| compound | symmetry | system | lab value | theory | remark | result |
|---|---|---|---|---|---|---|
| BaPt2InSn | P4/nmm, No. 129 | - | - | r2SCAN | - | EFG asymmetry parameter η at the Ba site 0.00; electric field gradient V_zz at In -6.54 ×10²¹ V/m²; EFG asymmetry parameter η at the In site 0.00 |
| AgInSn | C2/m, No. 12 | - | - | PBEsol | - | volume per atom 24.1 A^3/atom |
| S70As23In7 glass | - | - | - | r2SCAN+rVV10 | a learned potential made the glass; this method failed its lab check; its conductivities tend to be low | κ_AF at 300 K 0.177 W/m·K; thermal diffusivity a (T = 300 K) 0.126 mm²/s |
| In3Ga4AlP8 | Pm | +2.25% shear strain between [100] and [010] | - | PBEsol | - | electron effective mass 0.12 mₑ |
| Pb4Se2STe | Cm, No. 8 | +1% uniaxial strain along [001] | - | PET-MAD-S 1.6 (machine-learned potential) | - | ΔE vs. the undeformed cell 0.386 meV per atom; uniaxial stress (tension positive) 0.403 GPa |
| LaIr3Ge2 | P6/mmm | - | - | r2SCAN | - | electric field gradient V_zz at La 7.78 ×10²¹ V/m²; EFG asymmetry parameter η at the La site 0.00; unsigned quadrupole coupling constant (QCC) of La 38.7 MHz; highest-frequency La NQR line 8.30 MHz; electric field gradient V_zz at Ge -7.18 ×10²¹ V/m²; EFG asymmetry parameter η at the Ge site 0.00 |
| Ag2ZnSnTe3S | Cm, No. 8 | - | - | r2SCAN+rVV10 | - | modulus of elasticity in shear 15.0 GPa; Young's modulus 41.0 GPa; Poisson's ratio σ 0.36; ρ 5.82 g/cm³; bulk modulus (K) 49.8 GPa; elastic anisotropy index Aᵁ 1.0 |
| LaNiRhSnP | P4/nmm, No. 129 | - | - | r2SCAN | - | unscreened Drude plasma frequency ħω_p 3.53 eV; lowest volume plasmon energy E_p 15.39 eV; opaque-surface solar absorptance α_sol 49 %; daylight transmittance of a 10 nm film 27 %; width of the photon-energy range with hyperbolic dispersion 0.00 eV; mean imaginary dielectric constant ε₂ due to interband transitions at wavelengths of 800 to 2500 nm 23 |
| Se83Ge9As8 glass | - | - | - | a learned potential | - | mass density 4.082 g/cm³; number density n 31.483 atoms/nm³; average coordination 2.262 |
| Al2BNP2 | Cm, No. 8 | - | - | SevenNet-l3i5 (machine-learned potential) | - | min. optical phonon freq. at Γ (imag. as negative) 169.0 cm⁻¹ |
| Sc5HfAg4 | P4/mmm, No. 123 | - | - | r2SCAN | - | density of electronic states at ε_F 0.78 per eV per atom |
| PtS2(0001)/CaSO4(100) | - | - | - | r2SCAN+rVV10 | - | work of separation (WoS) 0.32 J/m2; shortest nearest-neighbor distance across the interface 3.07 Å; interface dipole Δ 0.01 eV |
| K4HBrCl2 | P2/m, No. 10 | - | - | r2SCAN+rVV10 | - | volume per atom 30.3 A^3/atom |
| ScNi12Sn3(001) surface | P4/mmm, No. 123 | - | - | r2SCAN | - | specific surface energy 1.93 J/m2 |
| PbO2 | I4/m, No. 87 | -3% uniaxial strain along [110] | unstrained PbO2 (P42/mnm): highest zone-centre phonon = 653 cm⁻¹ (Raman) | r2SCAN | without LO-TO splitting | highest optical phonon frequency at Γ 629 cm⁻¹ |
| CaSn5Te6 | C2/m, No. 12 | - | - | r2SCAN+rVV10 | - | phonon free energy F_ph(50 K) 14 meV per atom; phonon free energy F_ph(200 K) -30 meV per atom; phonon free energy F_ph(298 K) -76 meV per atom; phonon free energy F_ph(600 K) -262 meV per atom; phonon free energy F_ph(1000 K) -569 meV per atom |
| SrSnO3(010)/cubic C(100) | - | - | - | r2SCAN+rVV10 | - | shortest nearest-neighbor distance across the interface 1.23 Å |
| MgRhPt6 | P4/mmm, No. 123 | - | - | r2SCAN | - | bulk modulus B_0 230 GPa |
| CaPdIn5 | P4/mmm, No. 123 | - | - | r2SCAN | - | bulk modulus B_0 57 GPa |
| FeCoRh4 | P4/mmm, No. 123 | - | - | r2SCAN | - | formation energy from the elements -0.02 eV/atom |
| Gd6WO12 | R-3 | - | - | r2SCAN | without LO-TO splitting | highest optical phonon frequency at Γ 784 cm⁻¹ |
| Tl2HgNpI6 | R3, No. 146 | - | - | r2SCAN+U | - | magnitude of the spin contribution to the neptunium magnetic moment in the presence of SOC 3.04 Bohr magnetons; total spin moment (SOC included) 2.91 μB per formula unit |
| TiAl3-type TaNi3 | - | - | - | r2SCAN with the coupling to phonons | - | γ (r2SCAN) 4.01 mJ/(mol K²) |
| SrGeO3 | Pm-3m, No. 221 | - | smallest direct gap = 3.5 eV (cubic perovskite) | r2SCAN+D4 | - | computed minimum direct band gap 1.80 eV |
| Sc5Mg2Cu2Ag | P4/mbm, No. 127 | - | - | r2SCAN | - | electric field gradient V_zz at Mg 0.32 ×10²¹ V/m²; EFG asymmetry parameter η at the Mg site 0.65; unsigned quadrupole coupling constant (QCC) of Mg 1.53 MHz; highest-frequency Mg NQR line 0.430 MHz; electric field gradient V_zz at Cu 1.39 ×10²¹ V/m²; EFG asymmetry parameter η at the Cu site 0.66 |
| C12H6Br2Cu2FeN8 | C2/c, No. 15 | - | - | HSE06 | - | computed VBM–CBM gap 2.32 eV |
| La2ZnTi2O8 | P-4m2, No. 115 | free holes | - | HSE06+SOC | - | thermopower at 900 K for a doping level of 1e+18 cm⁻³ 842 μV K⁻¹; thermopower at 900 K for a doping level of 1e+19 cm⁻³ 644 μV K⁻¹; thermopower at 900 K for a doping level of 1e+20 cm⁻³ 446 μV K⁻¹; thermopower at 900 K for a doping level of 1e+21 cm⁻³ 254 μV K⁻¹ |
| Na4ZnP6O18·6H2O | P-1 | - | - | r2SCAN | - | electron effective mass 0.53 mₑ |
| LaMgAu2Al2 | P-3m1 | - | - | r2SCAN | - | mean Bader charge on lanthanum atoms 1.59 e; mean Bader charge on magnesium atoms 1.60 e; mean Bader charge on gold atoms -2.78 e; mean Bader charge on aluminum atoms 1.19 e |
| MnGa3(001) surface | P42/mnm, No. 136 | top layer half a layer of Ga, then half a layer of Ga and MnGa | - | r2SCAN | - | mean in-plane tensile surface stress 0.5 N/m |
| In4GaAsSb4 | R3m, No. 160 | at 6 GPa | - | HISS | doubtful | computed minimum vertical band gap 0.539 eV |
| Ta2Pd3Se8 | Pbam, No. 55 | Mo_{Ta} defect, in the growth that favours it most | - | r2SCAN with HSE06 band edges | further charges may be stable | formation energy for E_F in the middle of the band gap 0.45 eV |